How well do first-principles methods describe tetragonal CaWO4?

### Thermal expansion at 300 K
| source | value | notes |
|---|---|---|
| r2SCAN+U, quasi-harmonic to first order | 11.9 10⁻⁶/K | calculated |
| r2SCAN meta-GGA | 10.57 10⁻⁶/K | calculated |
| DFT (PBEsol) | 10.65 10⁻⁶/K | calculated |
| PET-OMAD-S (machine-learned potential) | 10.31 10⁻⁶/K | calculated |
| r2SCAN+U | 12.6 10⁻⁶/K | calculated |
| r2SCAN, quasi-harmonic to first order | 12 10⁻⁶/K | calculated |
| r2SCAN, fully quasi-harmonic | 12.7 10⁻⁶/K | calculated |
| PBEsol, quasi-harmonic to first order | 13 10⁻⁶/K | calculated |
| lab | 14.1 10⁻⁶/K | scheelite, polycrystal, 298 to 1123 K, dilatometry |

### Lattice constant a
| source | value | notes |
|---|---|---|
| revPBE+D3 | 5.264 Å | calculated |
| DFT (PBEsol) | 5.234 Å | calculated |
| rVV10 | 5.278 Å | calculated |
| rev-vdW-DF2 | 5.247 Å | calculated |
| revPBE | 5.367 Å | calculated |
| HSE06 hybrid DFT | 5.263 Å | calculated |
| revTPSS | 5.257 Å | calculated |
| DFT-LDA | 5.152 Å | calculated |
| PBE0 | 5.259 Å | calculated |
| r2SCAN meta-GGA | 5.258 Å | calculated |
| BLYP | 5.361 Å | calculated |
| DFT (PBE) | 5.305 Å | calculated |
| r2SCAN+rVV10 | 5.217 Å | calculated |
| PBE+U | 5.309 Å | calculated |
| lab | 5.24 Å | scheelite, powder, XRD |

### Young's modulus
| source | value | notes |
|---|---|---|
| r2SCAN+rVV10 | 103 GPa | calculated |
| vdW-DF2 | 93.8 GPa | calculated |
| PBE0 | 93.6 GPa | calculated |
| rVV10 | 97.7 GPa | calculated |
| r2SCAN meta-GGA | 99.9 GPa | calculated |
| B3LYP | 91.4 GPa | calculated |
| SCAN | 102 GPa | calculated |
| HSE06 hybrid DFT | 92.8 GPa | calculated |
| optB86b-vdW | 93.8 GPa | calculated |
| PET-OMAD-S (machine-learned potential) | 76.12 GPa | calculated |
| DFT (PBEsol) | 77.07 GPa | calculated |
| vdW-DF3-opt2 | 94 GPa | calculated |
| DFT (PBE) | 84.4 GPa | calculated |
| revPBE+D3 | 91.5 GPa | calculated |
| lab | 96 GPa | - |

### Entropy at 300 K
| source | value | notes |
|---|---|---|
| PET-OMAD-S (machine-learned potential) | 131.6 J/(K mol CaWO4) | calculated |
| r2SCAN meta-GGA | 124.8 J/(K mol CaWO4) | calculated |
| DFT (PBEsol) | 129.9 J/(K mol CaWO4) | calculated |
| lab | 126.4 J/(mol K) | standard entropy, scheelite, 298.15 K |
| lab | 126.3 J/(mol K) | standard entropy, tetragonal, 298 K |
| lab | 126.4 J/(mol K) | standard entropy, 298.15 K, evaluated compilation |
| lab | 30.2 cal/(mol K) | standard entropy, scheelite, 298 K |

### Grüneisen parameter at 300 K
| source | value | notes |
|---|---|---|
| r2SCAN meta-GGA | 1.129 | calculated |
| PBEsol, quasi-harmonic to first order | 1.25 | calculated |
| PET-OMAD-S (machine-learned potential) | 1.02 | calculated |
| r2SCAN+U, quasi-harmonic to first order | 1.22 | calculated |
| r2SCAN, quasi-harmonic to first order | 1.23 | calculated |
| DFT (PBEsol) | 1.061 | calculated |
| lab | 1.13 | tetragonal, 295 K, Hill average of measured adiabatic single-crystal elastic constants |
| lab | 1.177 | tetragonal, 293 K, Hill average of single-crystal elastic constants |
| lab | 1.248 | tetragonal, 293 K, Hill average of single-crystal elastic constants |

### Heat capacity at 300 K
| source | value | notes |
|---|---|---|
| r2SCAN+U, quasi-harmonic to first order, at constant pressure, with the electrons' part, if any | 114 J/(K mol CaWO4) | calculated |
| PBEsol, quasi-harmonic to first order, at constant pressure, with the electrons' part, if any | 115.2 J/(K mol CaWO4) | calculated |
| r2SCAN meta-GGA | 113.6 J/(K mol CaWO4) | calculated |
| r2SCAN, quasi-harmonic to first order, at constant pressure | 114 J/(K mol CaWO4) | calculated |
| DFT (PBEsol) | 114.6 J/(K mol CaWO4) | calculated |
| PET-OMAD-S (machine-learned potential) | 115 J/(K mol CaWO4) | calculated |
| lab | 114.1 J/(mol K) | heat capacity, single crystal, 298.15 K, adiabatic calorimetry |
| lab | 110 J/(mol K) | heat capacity, tetragonal |

### Poisson's ratio
| source | value | notes |
|---|---|---|
| r2SCAN0 | 0.299 | calculated |
| HSE06 hybrid DFT | 0.3 | calculated |
| BEEF-vdW | 0.29 | calculated |
| BLYP | 0.303 | calculated |
| MS2 | 0.312 | calculated |
| B3LYP | 0.297 | calculated |
| r2SCAN meta-GGA | 0.305 | calculated |
| DFT (PBE) | 0.305 | calculated |
| r2SCANh | 0.302 | calculated |
| HSE06+D3 | 0.308 | calculated |
| LAK | 0.296 | calculated |
| PBE0 | 0.299 | calculated |
| DFT (PBEsol) | 0.342 | calculated |
| revPBE+D3 | 0.297 | calculated |
| lab | 0.299 | tetragonal, 293 K, Hill average of measured adiabatic single-crystal elastic constants |
| lab | 0.31 | tetragonal, 293 K, Hill average of single-crystal elastic constants |
| lab | 0.293 | tetragonal, 295 K, Hill average of measured adiabatic single-crystal elastic constants |

### Pressure slope of the gap
| source | value | notes |
|---|---|---|
| r2SCAN meta-GGA | -7.9 meV/GPa | calculated |
| lab | -2.1 meV/GPa | scheelite, direct gap |

### Density
| source | value | notes |
|---|---|---|
| DFT-LDA | 6.542 g/cm³ | calculated |
| HSE06 hybrid DFT | 6.05 g/cm³ | calculated |
| rev-vdW-DF2 | 6.11 g/cm³ | calculated |
| DFT (PBE) | 5.875 g/cm³ | calculated |
| r2SCAN+rVV10 | 6.24 g/cm³ | calculated |
| r2SCAN0 | 6.21 g/cm³ | calculated |
| DFT (PBEsol) | 6.205 g/cm³ | calculated |
| r2SCAN meta-GGA | 6.13 g/cm³ | calculated |
| SCAN | 6.19 g/cm³ | calculated |
| r2SCAN+U | 6.13 g/cm³ | calculated |
| r2SCANh | 6.16 g/cm³ | calculated |
| lab | 6 g/cm³ | scheelite, specific gravity of mineral |
| lab | 6.12 g/cm³ | 293 K |
| lab | 6.1 g/cm³ | scheelite, synthetic |
| lab | 6.06 g/cm³ | phosphor |

### C12
| source | value | notes |
|---|---|---|
| rev-vdW-DF2 | 64.5 GPa | calculated |
| B3LYP | 51.2 GPa | calculated |
| LAK | 67.1 GPa | calculated |
| DFT (PBEsol) | 70.54 GPa | calculated |
| r2SCAN meta-GGA | 68.29 GPa | calculated |
| DFT-LDA | 86.94 GPa | calculated |
| vdW-DF3-opt2 | 67.2 GPa | calculated |
| optB88-vdW | 65.4 GPa | calculated |
| PBE0 | 57.6 GPa | calculated |
| revPBE+D3 | 57.2 GPa | calculated |
| HSE06+D3 | 71.2 GPa | calculated |
| DFT (PBE) | 51.6 GPa | calculated |
| HSE06 hybrid DFT | 57.1 GPa | calculated |
| PET-OMat-S (machine-learned potential) | 65.19 GPa | calculated |
| lab | 65.9 GPa | 4.2 K, ultrasound velocities |